First-principles data

γ-molybdenum monocarbide
functional: DFT-PBEsol
remark: without LO-TO splitting
highest optical phonon frequency at Γ: 609 cm⁻¹

HgBr2 [I-42d]
functional: r2SCAN+rVV10
V/N: 32 Å3/atom
lab value: HgBr2 (Cmc21): volume 32.73 Å³/atom (diffraction)

B2Ir2RuSr [Cmmm, orthorhombic]
functional: DFT-r2SCAN
magnetic moment: 0.0 Bohr magnetons per atom

AgPd2Pt [Cmmm, orthorhombic]
functional: linear response in PBEsol
electron-phonon coupling parameter λel-ph: 0.25

CdCl2-type cadmium(II) bromide
functional: r2SCAN+D4
density: 5.14 g cm⁻³
signed distance to the hull of all other phases (positive above): -110 meV per atom
lab value: density 5.19 g/cm³ (298 K)

cubic barium tin oxide [Pm-3m, cubic], at 20 GPa
functional: PET-OMAD-S (machine-learned potential)
remark: without LO-TO splitting
highest optical phonon frequency at Γ: 768 cm⁻¹
lab value: BaSnO3 (cubic perovskite, Pm-3m): highest zone-centre phonon 723 cm⁻¹ (single crystal, LO3 mode, flux-grown, far-IR spectroscopy)

Cd2SnO4 [Pbam], Cu substituting for Cd, 1 in 8
functional: DFT-r2SCAN
net spin magnetic moment per cell: 1 Bohr magnetons
largest atomic spin magnetic moment: 0.632 Bohr magnetons

zinc-blende gallium(III) arsenide [F-43m, cubic], +2.4% (001) biaxial strain
functional: GFN1-xTB (tight binding)
energy difference ΔE with respect to the unstrained lattice: 6.571 meV per atom
⟨σ∥⟩ (tension positive): 1.794 GPa

Au2Ba [P6/mmm, hexagonal]
functional: DFT-PBE
density of electronic states g(E) within roughly 0.2 eV on either side of the Fermi level: 0.316 states/eV per atom
Fermi-surface average of vF: 6.808 10⁵ m/s

ordered In0.25Ga0.75Se0.25S0.75 [P3m1, trigonal], -2% uniaxial strain parallel to [0001]
functional: PBE+D3(BJ)
unit cell dimension a: 3.711 Å
unit cell dimension c: 15.47 Å
density: 4.492 g cm⁻³
average nearest-neighbour interatomic distance: 2.425 Å
shortest bond length from In to its first coordination sphere: 2.496 Å
maximum distance from In to its first-shell neighbors: 2.609 Å

PbFCl-type BrFSr
functional: PET-OMAD-S (machine-learned potential)
modulus of rigidity (Hill average): 22.66 GPa
Young's modulus E in the Hill approximation: 57.79 GPa
elastic tensor component C11: 82.96 GPa
elastic tensor component C12: 27.79 GPa
elastic tensor component C13: 33.29 GPa
elastic tensor component C33: 45.67 GPa
lab value: C11 88.7 GPa, C13 35 GPa, C33 53.3 GPa

CuRbS3U [Cmcm, orthorhombic]
functional: DFT-r2SCAN
density: 5.29 g cm⁻³
cohesive energy: 4.67 eV per atom

ordered Zr0.5Ti0.5O2 [P2/c, monoclinic]
functional: DFT-r2SCAN
density: 5.30 g cm⁻³
cohesive energy: 7.15 eV per atom
lab value: Zr0.5Ti0.5O2 (orthorhombic, Pbcn): density 5.15 g/cm³ (theoretical density from unit cell)

F7Lu2Rb [Cmmm, orthorhombic]
functional: DFT-r2SCAN
remark: without LO-TO splitting
highest optical phonon frequency at Γ: 523 cm⁻¹

Pb2SeS, sheet
functional: HSE06@PBE
valence band maximum below the vacuum level: 4.7 eV

Ag3BiS3 [P-1, triclinic]
functional: r2SCAN+rVV10
magnetic moment: 0.0 Bohr magnetons per atom

Li2Cu2IrO6 [C2/m]
functional: DFT-r2SCAN
largest atomic magnetic moment: 0.97 Bohr magnetons
μ0M: 0.00 T

BaMnO2 [I-42d]
functional: r2SCAN+rVV10
V/N: 16 Å3/atom

Al6CuW [P4/mmm, tetragonal]
functional: DFT-PBEsol
density: 5.720 g cm⁻³
average nearest-neighbour interatomic distance: 2.711 Å
unit cell dimension a: 3.834 Å
unit cell dimension c: 8.082 Å
⟨dNN⟩ (Cu site, 12-fold coordination): 2.751 Å

Cu3KPt2 [P6/mmm, hexagonal]
functional: DFT-r2SCAN
modulus of rigidity: 41 GPa
Young's modulus (Y): 107 GPa

FO9P2Re2 [C2, monoclinic]
functional: DFT-r2SCAN
formation energy: -2.0 eV per atom

ordered Cs0.5Rb0.5I [P4/mmm, tetragonal]
functional: r2SCAN+rVV10
density: 4.44 g cm⁻³
signed distance to the hull of all other phases (positive above): 3 meV per atom
cohesive energy: 2.88 eV per atom

ordered Ta0.75Nb0.25C [I4/mmm, tetragonal]
functional: rev-vdW-DF2
formation energy: -0.7 eV per atom

Au2O3S [R-3, rhombohedral]
functional: DFT-r2SCAN
density: 6.53 g cm⁻³
signed distance to the hull of all other phases (positive above): 243 meV per atom
cohesive energy: 3.56 eV per atom

ThSbN [P4/nmm]
functional: r2SCAN+rVV10
V/N: 23 Å3/atom

Hg2SO4 [P1]
functional: r2SCAN+rVV10
magnetic moment: 0.0 Bohr magnetons per atom

AuMgSn [P63mc, hexagonal], using the YAuSn cell parameters
functional: DFT-PBE
calculated energy band gap: 0.0 eV

PtNiSi2 [Pmc21], -1.5% uniaxial strain along [001]
functional: PET-OMAD-S (machine-learned potential)
energy difference ΔE with respect to the unstrained lattice: 1.743 meV per atom
stress along the uniaxial loading direction (positive for tension): -2.682 GPa

Ge with 10% Si, doped with 10^20.4 cm⁻³ Cd, grown at 650 °C
functional: r2SCAN
log₁₀ of the free-hole density nh in cm⁻³: 20.37

Lu2HfO4I2 [I4/mmm]
functional: r2SCAN+rVV10
density: 8.54 g cm⁻³
signed distance to the hull of all other phases (positive above): 68 meV per atom
cohesive energy: 6.52 eV per atom

TiCoB [P-62m]
functional: DFT-PBEsol
density: 6.53 g cm⁻³
Fermi-level density of states: 0.33 per eV per atom

Nb3Sb [Pm-3n, cubic], -3.6% [001] uniaxial strain, lateral dimensions fixed
functional: DFT-PBEsol
energy difference ΔE with respect to the unstrained lattice: 26.47 meV per atom
stress along the uniaxial loading direction (positive for tension): -13.93 GPa